Computed values

| Formula | Space group | Case | Method | Remark | Result | expt. |
|---|---|---|---|---|---|---|
| SnNaI3 | #161 | - | r2SCAN+rVV10 | - | calculated band gap 1.58 eV | - |
| Ba2NdZn6 | Imma | - | r²SCAN | 4f moments left out | net magnetic moment 0.00 μB per atom | - |
| thorium oxyselenide (ThOSe) | #129 | - | PBE0 | - | calculated widest gap near the Fermi level 2.296 eV; calculated gap between filled and empty levels 2.296 eV | band gap 1.65 eV (single crystal, single-crystal optical absorption) |
| Rh2SrBP | #129 | - | r²SCAN | - | formation energy -0.85 eV per atom | - |
| NbSSe | - | sheet, two layers, parallel, Se over Nb | LDA | - | density of states within about 0.2 eV of the Fermi level 0.874 states/eV per atom | - |
| Na2PdS2 | Cmc21 | - | optB86b-vdW | - | density 3.62 g/cm³; energy above competing phases -27 meV/atom | - |
| GaInAu2Mg2 | #115 | - | r²SCAN | - | formation energy -0.44 eV per atom | - |
| CsCl-type GaRu | - | - | PET-MAD-S 1.6 (machine-learned potential) | - | volume 13.5 Å³ per atom | volume 13.64 Å³/atom (diffraction) |
| Al2PdRu | #123 | - | r²SCAN | - | formation energy -0.90 eV per atom | - |
| AuAsTe | #29 | - | optB88-vdW | - | formation energy -0.02 eV per atom | - |
| NbWMoNi | F-43m | - | LDA | - | elastic constant C44 95.70 GPa; Poisson's ratio (Hill average) 0.421 | - |
| zirconium trichloride (ZrCl3) | #151 | - | r2SCAN+rVV10 | - | density 3.42 g/cm³; energy above competing phases 57 meV/atom; cohesive energy 4.54 eV/atom | ZrCl3 (phase not stated): density 3 g/cm³ (291 K) |
| A15 Ta3Si | Pm-3n | - | r²SCAN | - | volume 16.6 Å³ per atom | - |
| sodium zinc fluoride (NaZnF3) | #161 | - | HSE | - | calculated least direct gap 6.36 eV | - |
| Ba2CuO2Cl | R-3m | +1% uniaxial strain along [0001] | GGA-PBEsol | - | calculated band gap 2.32 eV | - |
| MnCoSe2 | #33 | - | r²SCAN | - | calculated band gap 0.76 eV | - |
| Ti3Dy2O9 | #62 | - | r2SCAN, of the electrons alone, at long wavelengths | - | refractive index 2.299; birefringence 0.015 | - |
| SbTeBr | Pnma | - | r2SCAN, of the electrons alone, at long wavelengths | - | birefringence 0.844; refractive index 3.070 | - |
| Li5Al6H2F2 | P-3m1 | - | r2SCAN+rVV10, from the Fermi surface | - | mean plasma frequency 5.97 eV | - |
| Heusler InCu2Zr | - | - | LDA | - | volume 15.4 Å³ per atom | volume 16.15 Å³/atom (diffraction) |
| Al2CuRu | #123 | - | r²SCAN | - | density of states within about 0.2 eV of the Fermi level 0.281 states/eV per atom; mean Fermi velocity 6.937 10⁵ m/s; shear modulus (Hill average) 97.52 GPa; Young's modulus (Hill average) 246.4 GPa; elastic constant C11 279.4 GPa; elastic constant C12 126.4 GPa | - |
| ZnMgO2 | #166 | -0.8% uniaxial strain along [1-100] | GGA-PBEsol | - | lowest optical phonon at the zone centre (negative if imaginary) 158.9 cm⁻¹ | - |
| AuVO4 | P42/m | - | GGA-PBE | - | formation energy -1.38 eV per atom | - |
| Cu3RbBr4 | #23 | - | r2SCAN+rVV10 | - | net magnetic moment 0.00 μB per atom | - |
| tin monophosphide (SnP) | #10 | - | HSE | - | calculated band gap 0.00 eV | - |
| CsGaO2 | Fd-3m | - | r²SCAN | - | formation energy -1.96 eV per atom | - |
| cesium hydride (CsH) | #109 | - | r²SCAN | - | formation energy -0.23 eV per atom | CsH (rock-salt, Fm-3m): formation enthalpy -54.2 kJ/mol (298 K) |
| PtLi2Si | #131 | - | r2SCAN, from the optical spectrum | - | plasma energy of the free electrons 4.84 eV | - |
| IrTh2Si3 | #44 | - | isotropic Eliashberg theory in PBEsol | - | superconducting temperature by isotropic Eliashberg theory 0.3 K | - |
| NaKSe3 | #36 | - | GGA-PBE | - | formation energy -0.72 eV per atom | - |
| K2LaClF4 | P4/mmm | - | r2SCAN+rVV10, Reuss's bound at 300 K | - | Reuss bulk modulus at 300 K by r2SCAN 34 GPa | - |
| MgSnBi2 | R3m | - | GGA-PBE | - | mean Fermi velocity 4.020 10⁵ m/s | - |